cubic intermetallic SrLaCuIn (space group F-43m, No. 216) was studied in PET-MAD-S 1.6 (machine-learned potential), where its isotropic shear modulus μ (Hill approximation) equals 16.44 GPa, its polycrystalline Young's modulus (Hill) equals 43.42 GPa, its elastic tensor component C11 equals 58.05 GPa, its elastic tensor component C12 equals 31.42 GPa, its elastic tensor component C44 equals 18.93 GPa and its VRH Poisson's ratio equals 0.320.
Within PET-OMat-S (machine-learned potential), orthorhombic intermetallic TaV3Cu4 (space group Pmm2, No. 25) is found to have an isotropic shear modulus μ (Hill approximation) of 59.66 GPa, a polycrystalline Young's modulus (Hill) of 159.5 GPa, a VRH Poisson's ratio of 0.337, an isotropic aggregate VP of 5.163 km s⁻¹, a polycrystalline transverse sound velocity of 2.560 km s⁻¹ and a ΘD (elastic) of 360.1 K.
In experiments on YZn (Pm-3m) at ambient pressure, the C11 is 94 GPa, the C12 is 46.5 GPa (single crystal, single-crystal measurement) and the C44 is 47.3 GPa (single crystal, single-crystal measurement). Within PET-OMAD-S (machine-learned potential), CsCl-type YZn (pressure: 2 GPa) is found to have an isotropic shear modulus μ (Hill approximation) of 32.00 GPa, a polycrystalline Young's modulus (Hill) of 82.76 GPa, an elastic tensor component C11 of 90.32 GPa, an elastic tensor component C12 of 54.94 GPa, an elastic tensor component C44 of 47.55 GPa and a VRH Poisson's ratio of 0.293.
monoclinic AcCsSSe (space group P2/m, No. 10) was studied in PBEsol, where its isotropic shear modulus μ (Hill approximation) equals 18.45 GPa, its polycrystalline Young's modulus (Hill) equals 46.92 GPa, its ω_max(Γ) of the simulation cell equals 214.7 cm^-1, its energy of mixing ΔE_mix (reference states: CsAcS2 and CsAcSe2, both in space group R-3m) equals 8.139 meV atom⁻¹, its VRH Poisson's ratio equals 0.271 and its isotropic aggregate VP equals 3.275 km s⁻¹.
tetragonal scandium manganese germanide (ScMnGe) (space group P4/nmm, No. 129) was studied in SevenNet-l3i5 (machine-learned potential), where its isotropic shear modulus μ (Hill approximation) equals 32.22 GPa, its polycrystalline Young's modulus (Hill) equals 86.62 GPa, its elastic tensor component C11 equals 125.2 GPa, its elastic tensor component C12 equals 89.88 GPa, its elastic tensor component C13 equals 70.70 GPa and its elastic tensor component C33 equals 123.9 GPa.
tetragonal AsBSi2 (space group I-42d, No. 122) was studied in PBEsol, where its isotropic shear modulus μ (Hill approximation) equals 84.24 GPa, its polycrystalline Young's modulus (Hill) equals 201.9 GPa, its elastic tensor component C11 equals 198.1 GPa, its elastic tensor component C12 equals 68.07 GPa, its elastic tensor component C13 equals 69.58 GPa and its elastic tensor component C33 equals 192.6 GPa.
monoclinic intermetallic Ta4Mo3 (space group C2/m, No. 12) was studied in SevenNet-l3i5 (machine-learned potential), where its isotropic shear modulus μ (Hill approximation) equals 43.93 GPa, its polycrystalline Young's modulus (Hill) equals 123.5 GPa, its VRH Poisson's ratio equals 0.406, its isotropic aggregate VP equals 4.440 km s⁻¹, its polycrystalline transverse sound velocity equals 1.770 km s⁻¹ and its ΘD (elastic) equals 231.7 K.
Within SevenNet-l3i5 (machine-learned potential), triclinic Cu2F8SbSr (space group P-1, No. 2) is found to have an isotropic shear modulus μ (Hill approximation) of 19.47 GPa, a polycrystalline Young's modulus (Hill) of 51.21 GPa, a VRH Poisson's ratio of 0.315, an isotropic aggregate VP of 3.951 km s⁻¹, a polycrystalline transverse sound velocity of 2.054 km s⁻¹ and a ΘD (elastic) of 279.7 K.
Within PET-OMAD-S+D3(BJ) (machine-learned potential), C10H6N2Se2 (space group P-1) is found to have an isotropic shear modulus μ (Hill approximation) of 4.79 GPa, a polycrystalline Young's modulus (Hill) of 12.86 GPa and a VRH Poisson's ratio of 0.342.
Within HSE06, Sc3Mn2Zn (space group P4/mmm) (remark: doubtful) is found to have an isotropic shear modulus μ (Hill approximation) of 43.08 GPa, a polycrystalline Young's modulus (Hill) of 106.1 GPa, an elastic tensor component C11 of 91.78 GPa, an elastic tensor component C12 of 50.07 GPa, an elastic tensor component C13 of 54.08 GPa and an elastic tensor component C33 of 92.58 GPa.
Within GFN1-xTB (tight binding), tetragonal intermetallic Pd8Cu (space group I4/mmm, No. 139) is found to have an isotropic shear modulus μ (Hill approximation) of 23.16 GPa, a polycrystalline Young's modulus (Hill) of 65.87 GPa, an elastic tensor component C11 of 179.9 GPa, an elastic tensor component C12 of 110.3 GPa, an elastic tensor component C13 of 132.1 GPa and an elastic tensor component C33 of 156.2 GPa.
Within SevenNet-l3i5 (machine-learned potential), Zr4C3 (space group R-3m) is found to have an isotropic shear modulus μ (Hill approximation) of 94.54 GPa, a polycrystalline Young's modulus (Hill) of 239.5 GPa, an elastic tensor component C11 of 341.9 GPa, an elastic tensor component C12 of 98.72 GPa, an elastic tensor component C13 of 94.54 GPa and an elastic tensor component C33 of 285.9 GPa.